TlMnF4·H2O (C2/c) by DFT-HSE06 => computed direct gap Eg^dir 3.58 eV, computed electronic band gap Eg with SOC included 3.52 eV
film of orthorhombic ZrPtGe(001) on monoclinic Ag2ZnSiS4(010) by r2SCAN+rVV10 => shortest interatomic distance across the interface 2.62 Å, interface dipole Δ -0.564 eV
Ca7SeCl12 (R-3) by r2SCAN+rVV10 shifted to the HSE06 gap => RI (long-wavelength limit) 1.69, optical permittivity ε_opt 2.84, refractive index at 589 nm 1.71, double refraction at long wavelengths 0.006, birefringence Δn at 589 nm 0.007, Abbe number 39
TlAcS2 (R-3m) by r2SCAN+rVV10 => computed direct gap Eg^dir 2.53 eV, computed electronic band gap Eg with SOC included 2.38 eV
BaTa2Se6 (P-31m) by r2SCAN+rVV10 => shortest Ta–Se distance 2.56 Å, shortest Ba–Se distance 3.28 Å
La3Rh4In4 (Immm) by DFT-r2SCAN => ħω_p (intraband, unscreened) 3.32 eV, minimum principal-axis bare plasma energy ħω_p,min 2.65 eV, lowest plasmon frequency 11.63 eV, −ε1/ε2 at 633 nm 0.05, solar absorptivity of the opaque material 41 %, luminous transmittance of a 10 nm thick film 22 %
film of monoclinic Nb6C5(021) on hexagonal Ru(0001) by r2SCAN+rVV10 => interfacial work of separation 3.93 J/m2, shortest interatomic distance across the interface 2.08 Å, Φ(film) − Φ(substrate) -1.64 eV
Cd4Te3S (Pmn21), S vacancy, optimal growth conditions for forming the defect by r2SCAN+rVV10 with HSE06 band edges => defect formation energy at mid-gap 1.16 eV
Li2LaPuSe4 (P2/m) by r2SCAN+rVV10 => number of 5d electrons per lanthanum atom in filled states 1.8, number of 4f electrons per lanthanum atom in filled states 0.2, band center ε_4f − E_VBM of occupied La states -1.72 eV, number of 6d electrons per plutonium atom in filled states 2.1, number of 5f electrons per plutonium atom in filled states 5.3, band center ε_5f − E_VBM of occupied Pu states -0.62 eV
NpTe (Fm-3m) by r2SCAN+rVV10 => K0 63 GPa [experimental value: bulk modulus 62 GPa]
SrMg5Al2 (Immm) by DFT-r2SCAN => ωp 4.52 eV, √⟨v_F²⟩ 7.24 ×10⁵ m/s, ρ0 × λ 18.3 ×10⁻¹⁶ Ω m², lowest free-carrier plasma energy 4.48 eV, highest plasma frequency ωp in any direction 4.57 eV, ρλ along the most favorable axis 18.2 ×10⁻¹⁶ Ω m²
Ca8Zn2Al (Immm) by DFT-r2SCAN => K0 24 GPa
La2ZnO2 (I4/mmm) by DFT-r2SCAN => intensity reflection coefficient at 450 nm 16 %, intensity reflection coefficient at 550 nm 23 %, intensity reflection coefficient at 633 nm 21 %, intensity reflection coefficient at 650 nm 23 %
NiPd4Cu5 (P4/mmm) by DFT-r2SCAN => lightness (L*) 83, a* value 1, b* coordinate in CIELAB colour space 4, chroma C* 4
BaCaAu2Sn2 (P-3m1) by DFT-r2SCAN => Vzz at the Ba nucleus -2.35 ×10²¹ V/m², barium electric field gradient (EFG) asymmetry parameter 0.00, magnitude of e²qQ/h at the Ba site 13.4 MHz, maximum barium nuclear quadrupole resonance (NQR) frequency 6.70 MHz, Vzz at the Ca nucleus 1.43 ×10²¹ V/m², calcium electric field gradient (EFG) asymmetry parameter 0.00
Ba5Pd2Sb (I4/mcm) by DFT-r2SCAN => elastic stiffness C11 42.0 GPa, elastic stiffness C12 21.1 GPa, elastic stiffness C13 17.3 GPa, elastic stiffness C33 34.0 GPa, elastic stiffness C44 10.9 GPa, elastic stiffness C66 8.7 GPa